r²SCAN+rVV10 shifted to the HSE06 gap gives BrClPdS (space group No. 2) a theoretical E_onset − E_g of 0.16 eV, a threshold energy for direct absorption of 10 per micrometer of 2.72 eV, an absorption coefficient at 589 nm from direct transitions of 0.00 per μm and an ideal solar cell efficiency for a 0.5 μm thick absorber with direct absorption only of 11.6 %.
HSE06 predicts that rubidium potassium silver bromide (RbKAg2Br4) (space group No. 23) has a theoretical band gap of 2.58 eV.
r²SCAN predicts that barium lutetium oxide (BaLu2O4) (space group No. 63) has a lowest Γ-point phonon frequency excluding acoustic modes (imaginary reported as negative) of 47.04 cm⁻¹, an orientation-averaged phonon thermal conductivity at room temperature of 7.566 W m-1 K-1 and an isotropic average of the lattice thermal conductivity tensor at room temperature in the absence of isotopic disorder of 7.585 W m-1 K-1.
r²SCAN+D3(BJ) gives hafnium vanadium indium carbide (HfVInC) (space group No. 164) a heat of formation of -0.61 eV atom⁻¹.
r²SCAN predicts that the Ca-Mg-Pt-Al compound CaMgPt2Al (space group No. 119) has a C11 of 121 GPa, a C12 of 71.5 GPa, a C13 of 87.0 GPa, a C33 of 167 GPa, a C44 of 27.2 GPa and a C66 of 40.0 GPa.
r²SCAN gives AgF5Si (space group No. 15) (temperature: 300 K) a median phonon group velocity (heat-carrying modes, minimum-κ direction) of 1.5 km s⁻¹ and a median lifetime of heat-carrying phonons along the direction of lowest thermal conductivity of 2.3 ps.
r²SCAN+rVV10 predicts that cubic Li2S(111) on a trigonal CaZn2P2(0001) substrate, lattice match 2 has a work of separation per unit area of 0.443 J/m², a minimum interfacial distance of 2.61 Å and a dipole potential step across the interface of -1.21 eV.
HSE06 gives Al2AsGaP2 (space group No. 156) a theoretical band gap of 2.11 eV.
r²SCAN gives copper aluminum selenide (CuAlSe2) (space group No. 84) (under biaxial strain of +1.5% in the (001) plane) (remark: without LO-TO splitting) a highest phonon wavenumber at q = 0 (without LO–TO splitting) of 435 cm⁻¹.
GGA-PBEsol gives Ti2Nb2N3 (space group I4/mmm) a lowest Γ-point phonon frequency excluding acoustic modes (imaginary reported as negative) of 150.2 cm⁻¹, a basal-plane ρ_e-ph at room temperature of 25.77 micro-ohm cm, a phonon-limited electrical resistivity ρ_c at room temperature of 28.22 micro-ohm cm, an electron-phonon coupling parameter of 0.563 and an electron mean free path at room temperature of 4.286 nm.
r²SCAN+U gives the (001) surface of Y2MgVO6 (space group P21/c) (ending in Y2O2 over 2 O, from the bulk band edges) a conduction band minimum below the vacuum level of 2.07 eV.
evGW@r²SCAN gives H2HgNCl (space group Pmma) (+1% uniaxial strain along [010]) a theoretical band gap of 5.45 eV.
r²SCAN+rVV10 with HSE06 band edges predicts that P21/c SrBiO3(10-1) on P-4m2 AlInAs2(112) [zincblende (110)], fit 4 has a valence band discontinuity ΔE_v (positive if higher in the film) of -0.736 eV and a conduction band discontinuity ΔE_c (positive if higher in the film) of -1.04 eV.
SevenNet-0 (machine-learned potential) predicts that AlGeHSr (space group No. 156) (under biaxial strain of -1% in the (10-10) plane) has a cell volume per atom of 19.7 Å3/atom.
r²SCAN predicts that chalcopyrite BeN2Si (under biaxial strain of +2% in the (110) plane) has a cell volume per atom of 8.6 Å3/atom. In experiments on unstrained BeN2Si (Pna21), the volume is 8.36 Å³/atom (diffraction).
r²SCAN gives MgAu on 4H-SiC(000-1) an interfacial energy σ of 2.08 J/m².
r²SCAN+U predicts that yttrium vanadium fluoride (YVF5) (space group No. 15) has a bandgap pressure coefficient α_P of -18.7 meV/GPa, a theoretical bandgap volume deformation potential α_V of 1.74 eV, a theoretical change in the smallest direct energy gap per unit volumetric strain of 1.70 eV, a logarithmic volume derivative of the magnetic moment of 0.06 and a bulk modulus (K) of 93.3 GPa.
r²SCAN predicts that cobalt arsenide (CoAs2) (space group No. 14) (temperature: 300 K) has a wavenumber below which modes carry 50% of the heat in a polycrystal with 100 nm grains of 120 cm⁻¹ and a wavenumber below which modes carry 90% of the heat in a polycrystal with 100 nm grains of 219 cm⁻¹.
HSE06 gives sodium thallium tantalum oxide (Na2TlTaO4) (space group No. 121) a theoretical direct band gap of 4.71 eV, a theoretical E_g^SOC of 4.43 eV and a theoretical minimum direct band gap with spin-orbit coupling of 4.50 eV.
r²SCAN predicts that Ti2RhIrAs2 (space group Pm) has an As 4s orbital occupancy per atom of 1.6, a barycentre of the filled part of the As 4s band referenced to the valence band edge E_v of -11.78 eV, an As 4p orbital occupancy per atom of 3.8 and a barycentre of the filled part of the As 4p band referenced to the valence band edge E_v of -3.91 eV.
r²SCAN+rVV10 predicts that tungsten molybdenum selenide (WMoSe4) (space group No. 187) has an energy separation between the two highest valence bands of 0.37 eV.
r²SCAN predicts that the Y-Ga-Al compound Y3Ga2Al7 (space group No. 65) has a reflectance at a wavelength of 450 nm of 59 %, a reflectance at a wavelength of 550 nm of 57 %, a reflectance at a wavelength of 633 nm of 58 % and a reflectance at a wavelength of 650 nm of 59 %.
HSE06 gives AsLaSbY (space group No. 160) a heat of formation of -1.61 eV atom⁻¹.
r²SCAN gives Sr2LaGa4 (space group Immm) a CIELAB lightness of 75, an a* value of -3, a b* value of 2 and a CIELAB chroma C* of 4.
r²SCAN+rVV10 predicts that fcc Ac(100) on a rhombohedral NaInSe2(10-14) substrate has a minimum interfacial distance of 3.20 Å and a dipole potential step across the interface of -1.22 eV.
r²SCAN gives iron cobalt aluminum silicide (Fe5Co5Al6Si4) (space group No. 82) a shear elastic modulus of 161 GPa and a Young's modulus (Y) of 391 GPa.
r²SCAN-L gives W on the Mo site (W_Mo) (site 3 of 3) in niobium molybdenum germanide (Nb6Mo5Ge) (space group No. 12) (1 of 10 replaced) (remark: doubtful: it includes the strain energy of another functional's geometry) an energy of substitution of 0.24 eV.
N12 gives neutral antisite In on the Rh sublattice (In_Rh) (site 1 of 3) in Ca-Rh-In-Ga compound Ca2Rh4InGa3 (space group No. 115) (periodic cell with 30 atoms) a D(E) averaged from about 0.4 eV below to about 0.4 eV above E_F of 0.469 states/eV per atom.
r²SCAN+SOC predicts that mobile holes (h⁺) in calcium scandium oxide (CaSc2O4) (space group No. 62) has a S (900 K, doping 1e+18 cm⁻³) of 791 uV/K, a S (900 K, doping 1e+19 cm⁻³) of 593 uV/K, a S (900 K, doping 1e+20 cm⁻³) of 396 uV/K and a S (900 K, doping 1e+21 cm⁻³) of 207 uV/K.
r²SCAN+rVV10 predicts that sodium lanthanum bromide (Na4La2Br9) (space group No. 165) has a width of the fully spin-polarized energy window below the VBM of 3.55 eV and an energy of the other spin channel's band edge above the conduction band minimum of 0.04 eV.
a dielectric-dependent hybrid+SOC gives the junction between KNbO3 and KTaxNb1−xO3 (x = 0.75), strained to La0.5Bi0.5Sc0.75In0.25O3 (001) a valence band discontinuity ΔE_v (positive if higher in the first layer) of 0.138 eV, a theoretical E_g(first layer) of 2.777 eV and a theoretical E_g(second layer) of 3.308 eV.
r²SCAN gives Mg6RuZn12 (space group R-3) a shortest Zn–Zn distance of 2.53 Å, a distance between the nearest ruthenium and zinc atoms of 2.59 Å and a distance between the nearest magnesium and zinc atoms of 2.76 Å.